Computed values

| compound | space group | case | method | remark | result | experiment |
|---|---|---|---|---|---|---|
| hexagonal YAuS2 (0001) surface | P6_3/mmc | - | r2SCAN+rVV10 | - | surface electron affinity at the semilocal level 3.91 eV; surface ionisation energy I at the semilocal level 5.78 eV | - |
| hexagonal TiTaAg2 | P-6m2 | at the lattice parameters of TiTaCu2 | DFT (PBE) | doubtful | average vF 2.776 10⁵ m/s | - |
| monoclinic ScTeBr | P2_1/m | - | r2SCAN+D4 | - | D_calc 4.49 g/cm³; decomposition energy (negative if stable) 38 meV per atom | - |
| MoP | P-6m2 | at 6 GPa | DFT (PBEsol) | without LO-TO splitting | highest phonon wavenumber at q = 0 (without LO–TO splitting) 430 cm^-1 | MoP (P-6m2) at ambient pressure: highest zone-centre phonon = 409 cm⁻¹ (single crystal, Raman at room temperature) |
| trigonal MnTi2Br6 | P-31m | - | r2SCAN+U+rVV10 | - | D_calc 4.28 g/cm³; decomposition energy (negative if stable) 0 meV per atom | - |
| tetragonal CsAgF4 | I4/mcm | - | HSE06 hybrid DFT | - | calculated direct band gap 4.05 eV | - |
| β1-Cu3Al | - | - | r2SCAN+rVV10 | - | net magnetization 0.0 μB per atom | - |
| rhombohedral CoZrF6 | R-3 | - | r2SCAN meta-GGA | - | D_calc 3.66 g/cm³; decomposition energy (negative if stable) 23 meV per atom; E_coh 5.31 eV per atom | - |
| defect stannite ZnIn2Se4 | - | - | HSE06 hybrid DFT | - | calculated direct band gap 1.81 eV | ZnIn2Se4 (I-42m): band gap = 1.82 eV (film, 293 K, optical absorption) |
| orthorhombic W2CSi | Pmm2 | - | MACE-MPA-0 (machine-learned potential) | without LO-TO splitting | highest phonon wavenumber at q = 0 (without LO–TO splitting) 372 cm^-1 | - |
| tetragonal ordered AgAl0.5In0.5Te2 | I-4 | - | r2SCAN meta-GGA | - | calculated smallest valence-to-conduction band gap at the same k-point 1.059 eV | - |
| tetragonal MgPd6SnB | P4/nmm | - | r2SCAN meta-GGA | - | D_calc 9.81 g/cm³; decomposition energy (negative if stable) -9 meV per atom; E_coh 4.50 eV per atom; D(EF) 0.35 per eV per atom | - |
| hexagonal ThIrSn | P-62m | - | r2SCAN meta-GGA | - | D_calc 13.24 g/cm³; decomposition energy (negative if stable) -132 meV per atom; E_coh 6.41 eV per atom; D(EF) 0.22 per eV per atom | - |
| monoclinic Ba3In2N4 | C2/c | - | HSE06, on the structure from r2SCAN | - | ε∞ (HSE06) 6.51 | - |
| double perovskite La2CuRuO6 | - | - | r2SCAN meta-GGA | - | largest atom-resolved magnetic moment 1.12 μ_B; volume magnetization μ0M 0.00 T; magnitude of the spin polarisation of the Fermi-level density of states 0.0 %; energy of the lowest non-ferromagnetic order relative to the ferromagnetic state -52 meV per magnetic atom | - |
| KPdAgAs2 | Cmcm | - | r2SCAN+rVV10 | - | calculated energy gap 0.0 eV | - |